Simulation summary

Task: estimate the HSE result for RhNiP (rhodium nickel phosphide) in P-62m, no. 189.
Answer: density of states N(E) averaged over approximately E_F ± 0.2 eV 0.289 states/eV per atom

Task: estimate the TPSS result for In3BP3Sb in P3m1.
Answer: density of states N(E) averaged over approximately E_F ± 0.2 eV 0.198 states/eV per atom

Task: estimate the WC+SOC result for intermetallic Mg2NiAg in Fm-3m, no. 225.
Answer: density of states N(E) averaged over approximately E_F ± 0.2 eV 0.436 states/eV per atom and ⟨v_F⟩ 7.842 10⁵ m/s

Task: estimate the AM05 result for intermetallic CoMn7 in Fm-3m, no. 225 (same cell size and shape as CoNi7).
Answer: density of states N(E) averaged over approximately E_F ± 0.2 eV 1.347 states/eV per atom, spin polarization P close to the Fermi level 2.56 % and largest atomic spin magnetic moment 0.796 μB

Q: What does r²SCAN-L give for ordered Zr0.5Ti0.5TaSi in P4mm, no. 99?
A: The density of states N(E) averaged over approximately E_F ± 0.2 eV is 0.473 states/eV per atom.

Q: What does r²SCAN give for intermetallic Ta3Ru4Cu in Pmmm, no. 47 (+2% uniaxial deformation along [001])?
A: The density of states N(E) averaged over approximately E_F ± 0.2 eV is 0.296 states/eV per atom, the elastic strain energy is 4.604 meV/atom and the tension-positive uniaxial stress is 5.068 GPa.

Q: What does HSE give for the (100) surface of ZrRuPdGa in I-4m2 (4.2 Å film)?
A: The density of states N(E) averaged over approximately E_F ± 0.2 eV is 0.442 states/eV per atom.

Q: What does SCAN give for PdCuAsO in P4/nmm, no. 129?
A: The density of states N(E) averaged over approximately E_F ± 0.2 eV is 0.533 states/eV per atom.

Q: What does AM05 give for intermetallic PtAl in Pm-3m, no. 221 (same cell size and shape as PtCu)?
A: The density of states N(E) averaged over approximately E_F ± 0.2 eV is 0.316 states/eV per atom and the ⟨v_F⟩ is 10.29 10⁵ m/s.

Task: estimate the LDA result for Ag2CdVTe4 (silver cadmium vanadium telluride) in I-42m, no. 121.
Answer: density of states N(E) averaged over approximately E_F ± 0.2 eV 0.423 states/eV per atom, spin polarization P close to the Fermi level 96.49 % and largest atomic spin magnetic moment 1.154 μB

Task: estimate the LDA result for W2TiB2 (tungsten titanium boride) in P4/mbm, no. 127.
Answer: density of states N(E) averaged over approximately E_F ± 0.2 eV 0.229 states/eV per atom

Q: What does GGA-PBEsol give for Ag5Sn in C2 (-2% biaxial strain in the (100) plane)?
A: The density of states N(E) averaged over approximately E_F ± 0.2 eV is 0.268 states/eV per atom and the average in-plane stress (tensile positive) is -2.640 GPa.

Q: What does WC give for intermetallic Mg4RhAu in Cmmm, no. 65?
A: The density of states N(E) averaged over approximately E_F ± 0.2 eV is 0.403 states/eV per atom.

Task: estimate the HSE03 result for a thin film exposing the (100) face of intermetallic Pt5Ag6 (approx. thickness: 9 Å, orientation: {211} (parent cubic basis)).
Answer: density of states N(E) averaged over approximately E_F ± 0.2 eV 0.412 states/eV per atom

Q: What does optB88-vdW give for TiSe2 in P63mc?
A: The density of states N(E) averaged over approximately E_F ± 0.2 eV is 0.325 states/eV per atom.

Q: What does OFR2 give for NiGe (nickel germanide) in P213, no. 198 (-1% uniaxial deformation along [111]) (remark: doubtful: the average over energy may be far from the value at the Fermi level itself, and can even change the other way)?
A: The density of states N(E) averaged over approximately E_F ± 0.2 eV is 0.411 states/eV per atom.

Q: What does HSE give for a (11-20) film of WTi2VC4 (about 8 Å thick, with Nb for the outermost Ti)?
A: The density of states N(E) averaged over approximately E_F ± 0.2 eV is 0.311 states/eV per atom.

Q: What does LDA give for YCoGe2 in Cmcm?
A: The density of states N(E) averaged over approximately E_F ± 0.2 eV is 0.490 states/eV per atom.

Q: What does r²SCAN give for intermetallic Pt3Au5 in R-3m, no. 166 (remark: doubtful)?
A: The density of states N(E) averaged over approximately E_F ± 0.2 eV is 0.421 states/eV per atom.

Q: What does GGA-PBEsol give for Sr2Ga3Al4Si (strontium gallium aluminum silicide) in P-4m2, no. 115?
A: The density of states N(E) averaged over approximately E_F ± 0.2 eV is 0.241 states/eV per atom.

Task: estimate the TM result for NbNiSi in I4/mmm (on the lattice of ZrNiSi).
Answer: density of states N(E) averaged over approximately E_F ± 0.2 eV 0.784 states/eV per atom

Q: What does HSE give for Ta3SnSi in Cmmm (remark: doubtful)?
A: The density of states N(E) averaged over approximately E_F ± 0.2 eV is 0.372 states/eV per atom.

Task: estimate the GGA-PBEsol result for intermetallic CrAl4 in I4/m, no. 87.
Answer: density of states N(E) averaged over approximately E_F ± 0.2 eV 0.465 states/eV per atom, spin polarization P close to the Fermi level -14.82 % and largest atomic spin magnetic moment 0.441 μB

Q: What does r²SCAN give for Fe3Si in Fm-3m (-1.5% uniaxial strain along [111])?
A: The density of states N(E) averaged over approximately E_F ± 0.2 eV is 0.709 states/eV per atom, the ⟨v_F⟩ is 4.083 10⁵ m/s, the spin polarization P close to the Fermi level is -39.79 % and the largest atomic spin magnetic moment is 2.649 μB.
As measured, unstrained Fe3Si (DO3 ordered, Fm-3m) has an ordered moment of 1.35 μB (for Fe, polarized neutron diffraction).